Crystal & Symmetry & System & Theory & Remark & Result & observed \\
\hline
Al2PAs & No. 122 & - & HSE06 & - & calculated minimum direct band gap 2.169 eV & - \\
Ga2MgY2 & No. 127 & - & r²SCAN & - & ΔH_f -0.64 eV atom⁻¹ & - \\
Si3C & No. 166 & point defect P_C, site fraction 1/8 & AM05 & doubtful: it includes the strain energy of another functional's geometry & energy of substitution -0.68 eV & - \\
half-Heusler ZnLiN & - & - & r²SCANh & - & calculated minimum direct band gap 1.78 eV; ρ 5.02 g/cc; formation energy ΔE_cp relative to the most competing phases -102 meV atom⁻¹ & band gap 1.91 eV (at an unstated temperature), density 4.61 g/cm³ (antifluorite type) \\
MgBrI & No. 156 & nanosheet, thickness of 2 layers & PBE+D3(BJ) & - & cleavage energy 0.22 J/m^2 & - \\
WNb2BaSe6 & No. 155 & - & r²SCAN+rVV10 & - & calculated E_P at the smallest direct gap 1.47 eV; calculated absorption onset offset E_onset − E_g 0.11 eV & - \\
antifluorite Li2S & Fm-3m & - & GGA-PBE & - & average electron effective mass 0.40 m_0 & - \\
rock-salt HfC & No. 225 & -1.5% [001] uniaxial strain & PET-OMAD-S (machine-learned potential) & - & lowest zone-center optical phonon frequency (negative if imaginary) 391.0 1/cm & - \\